Simulation summary

We ran r2SCAN on intermetallic Ni2Pd4Cu3 in C2/m and found that its bulk modulus is 175 GPa. We ran PBEsol on Sc2O2S in P-3m1 (-3% uniaxial strain along [0001]) and found that its volume is 13.1 A^3/atom. As measured, unstrained Sc2O2S (P63/mmc) has a volume of 13.43 Å³/atom (diffraction). When MnSO4 in Cmcm is calculated with r2SCAN+U, the C11 is 175 GPa, the C12 is 48.6 GPa, the C13 is 61.7 GPa, the C22 is 98.4 GPa, the C23 is 34.4 GPa and the C33 is 90.5 GPa. When InSnSb (indium tin antimonide) in I4mm (same cell size and shape as InSnBi) is calculated with LDA, the DOS near EF (about ±0.2 eV) is 0.551 states/eV per atom.